First-principles data

| Crystal | Space group | System | Functional | Result | observed |
|---|---|---|---|---|---|
| orthorhombic germanium monosulfide | Pca2_1, #29 | (010) surface | HSE06, with the vacuum from r2SCAN+rVV10 | surface ionisation energy calculated with HSE06 4.94 eV; electron affinity χ of the lowest-energy surface calculated with HSE06 3.66 eV | GeS (Pnma): surface electron affinity = 4.11 eV (photoemission ionisation energy minus band gap); GeS (orthorhombic layered, Pnma): surface ionisation energy = 5.74 eV (XPS) |
| copper(I) iodide-V | - | (001) surface | HSE06, with the vacuum from r2SCAN+rVV10 | surface ionisation energy calculated with HSE06 5.35 eV; electron affinity χ of the lowest-energy surface calculated with HSE06 2.49 eV | CuI (F-43m): surface ionisation energy = 5.2 eV, surface electron affinity = 3 eV |
| orthorhombic PdTl2Cl3F | Amm2, #38 | (120) surface | HSE06, with the vacuum from r2SCAN+rVV10 | surface ionisation energy calculated with HSE06 6.35 eV; surface EA (HSE06) 4.32 eV | - |
| tetragonal indium antimonate | P-42_1m, #113 | (110) surface, against: Si | HSE06, with the vacuum from r2SCAN+rVV10 | surface ionisation energy calculated with HSE06 8.98 eV; surface EA (HSE06) 6.35 eV | - |
| CaGeCl6 | P312 | (0001) surface | HSE06, with the vacuum from r2SCAN+rVV10 | surface ionisation energy calculated with HSE06 8.74 eV; electron affinity χ of the lowest-energy surface calculated with HSE06 4.95 eV | - |
| tetragonal Be2SiAs2I2 | P-4m2, #115 | (001) surface | HSE06, with the vacuum from r2SCAN+rVV10 | surface ionisation energy calculated with HSE06 5.65 eV; electron affinity χ of the lowest-energy surface calculated with HSE06 3.88 eV | - |
| rhombohedral cadmium chloride | R-3m, #166 | (0001) surface, against: Si | HSE06, with the vacuum from r2SCAN+rVV10 | surface ionisation energy calculated with HSE06 8.83 eV; surface EA (HSE06) 3.90 eV | - |
| orthorhombic TiUO5 | Pbcm, #57 | (100) surface | HSE06, with the vacuum from r2SCAN+rVV10 | surface ionisation energy calculated with HSE06 8.78 eV; surface EA (HSE06) 6.04 eV | - |
| rhombohedral Ga2SeS | R3m, #160 | (11-20) surface | HSE06, with the vacuum from r2SCAN+rVV10 | surface ionisation energy calculated with HSE06 5.24 eV; electron affinity χ of the lowest-energy surface calculated with HSE06 3.33 eV | - |
| orthorhombic thallium chloride | Cmcm, #63 | (010) surface | HSE06, with the vacuum from r2SCAN+rVV10 | surface ionisation energy calculated with HSE06 5.58 eV; electron affinity χ of the lowest-energy surface calculated with HSE06 2.57 eV | - |
| HgAl2O(BO3)2 | R32 | (10-14) surface | HSE06, with the vacuum from r2SCAN+rVV10 | surface ionisation energy calculated with HSE06 8.45 eV; surface EA (HSE06) 4.20 eV | - |
| tetragonal bismuth zinc titanate | I4mm, #107 | (110) surface | HSE06, with the vacuum from r2SCAN+rVV10 | surface ionisation energy calculated with HSE06 6.04 eV; electron affinity χ of the lowest-energy surface calculated with HSE06 3.31 eV | - |